DFT results

Formula & Space group & System & Theory & Remark & Result & observed \\
\hline
Cs4NaCl3 & No. 221 & - & r²SCAN+rVV10 & - & density 2.91 g/cm³; cohesive energy 2.59 eV/atom & - \\
RhBe4Ge & No. 216 & - & isotropic Eliashberg theory in PBEsol & - & superconducting temperature by isotropic Eliashberg theory 0.1 K & - \\
AlB2N2P & No. 156 & biaxially strained by -1% in the (0001) plane & DFT-r2SCAN & - & energy relative to the unstrained cell 3.047 meV/atom; mean in-plane stress, positive in tension -5.163 GPa & - \\
Mo2SiS & No. 187 & - & DFT-PBE & - & density 7.09 g/cm³; energy above competing phases 211 meV/atom; cohesive energy 5.44 eV/atom; states at Fermi level 0.45 per eV per atom & - \\
WMoSe2S2 & No. 187 & - & DFT-HSE06 & - & assured density-of-states mass of the holes in HSE06 0.67 mₑ; mean hole mass within the layers in HSE06 0.46 mₑ & - \\
alpha-GeTe & No. 160 & under 4 GPa & DFT-PBEsol & doubtful: the gap is so narrow that the bands may be crossed or inverted & calculated band gap 0.08 eV & GeTe (distorted rock salt, R3m) at ambient pressure: band gap = 0.6 eV \\
BAs with 25% BP, doped with 10^19 cm⁻³ Si, grown at 880 °C with anion share 0.2 & - & - & VASP (PBEsol with hybrid band edges) & - & log10 of the holes per cm³ 18.97; acceptor level 0.0552 eV; supersaturation 0.134 eV & - \\
C2H2N2Se & Cmcm & - & r²SCAN+D4 & - & calculated band gap 2.47 eV & - \\
Al4SeS3 & No. 6 & - & SevenNet-l3i5 (machine-learned potential) & doubtful: it relaxed to a cell whose proportions differ from the given one's by over 8% & lowest optical phonon at the zone centre (negative if imaginary) 68.64 cm⁻¹ & - \\
DyReB2 & No. 62 & - & DFT-r2SCAN & 4f moments left out & net moment 0.00 μB/atom & - \\
Li5Pd6P6 & No. 229 & - & a learned potential, quasi-harmonic to first order, on a structure that the potential relaxed and DFT didn't & - & thermal expansion along c at 300 K by a learned potential 15.9 10⁻⁶/K & - \\
Tl2CuScBr6 & Fm-3m & - & DFT-r2SCAN & - & volume 29.3 Å³/atom & - \\